Calculated properties

compound	space group	case	method	remark	result	observed
Li₂SrSiS₄	I4̄2m	-	HSE06	-	calculated smallest direct gap 3.78 eV	band gap = 3.94 eV (tetragonal)
Cs₂CeSe₂I₂	I4/mmm	-	HSE06	-	calculated smallest direct gap 0.94 eV; calculated band gap with SOC 0.75 eV; calculated min. direct gap (incl. SOC) 0.75 eV	-
Mn₄CrF₁₀	R3̄m	-	HSE06	-	calculated smallest direct gap 2.93 eV	-
SmGeO	R3̄m	-	HSE06	4f levels left out	calculated smallest direct gap 1.84 eV; calculated band gap with SOC 1.21 eV	-
Cs₃Eu₂F₉	P3̄m1	-	HSE06	-	calculated smallest direct gap 4.99 eV	-
In₂TeSe	P6̄m2	-	GW (G₀W₀@r2SCAN)	-	calculated smallest direct gap 0.90 eV; VBM quasiparticle weight Z 0.75; renormalisation factor Z at the conduction-band minimum 0.76; calculated band gap with SOC 0.80 eV; calculated min. direct gap (incl. SOC) 0.80 eV	-
GaAl3Te6	Pnma	no spin	r2SCAN+rVV10	-	calculated smallest direct gap 1.01 eV	-
C₇H₇ClN₂	Cc	-	HSE06	-	calculated smallest direct gap 4.50 eV; calculated band gap with SOC 4.35 eV	-
AgAlSi3O8	P-1	-	r²SCAN	-	calculated smallest direct gap 3.56 eV	-
RbMgVI₆	C2	-	HSE06	-	calculated smallest direct gap 1.95 eV; calculated band gap with SOC 1.66 eV	-
CdZnBe₃S₅	P1	-	HSE06	-	calculated smallest direct gap 4.41 eV	-
CuC₃N₃H₄Br	P1̄	-	HSE06	-	calculated smallest direct gap 3.94 eV; calculated band gap with SOC 3.87 eV	-
rhombohedral GeSe	R3m	-	r2SCAN+rVV10	-	calculated smallest direct gap 0.52 eV	GeSe (Pnma): smallest direct gap = 1.15 eV (single crystal, room-temperature absorption)
C₁₆H₂₀CoN₁₄S₂	P1̄	-	r2SCAN+rVV10	-	calculated smallest direct gap 1.54 eV	-
CsNpPuO₆	C2/m	-	HSE06	-	calculated smallest direct gap 2.44 eV	-
Y₂ScN₃	Immm	-	HSE06	-	calculated smallest direct gap 1.55 eV; calculated band gap with SOC 1.01 eV	-
CsPaOS₂	P2₁/m	-	HSE06	-	calculated smallest direct gap 3.46 eV; calculated band gap with SOC 3.38 eV; calculated min. direct gap (incl. SOC) 3.43 eV	-
Y₂UC₃	C2/m	-	HSE06	-	calculated smallest direct gap 0.52 eV; mass density 7.92 g/cc; energy relative to competing phases 6 meV atom⁻¹	-
NaBaInP2	I-4m2	-	HSEsol	-	calculated smallest direct gap 0.95 eV; mass density 4.59 g/cc	-
K₂NdTbSe₄	P2/m	-	HSE06	4f levels left out	calculated smallest direct gap 2.63 eV	-
lithium niobite	P6̄m2	-	HSE06	-	calculated smallest direct gap 2.46 eV; calculated band gap with SOC 2.40 eV	-
CmIBr2	C2/m	-	HSE06	-	calculated smallest direct gap 4.50 eV; calculated band gap with SOC 3.75 eV	-
AgZnAsO₄	I4̄	-	HSE06	-	calculated smallest direct gap 3.41 eV; calculated band gap with SOC 2.74 eV	-
lithium orthoantimonate	P2/c	-	HSE06	-	calculated smallest direct gap 5.25 eV; calculated band gap with SOC 5.15 eV; calculated min. direct gap (incl. SOC) 5.25 eV	-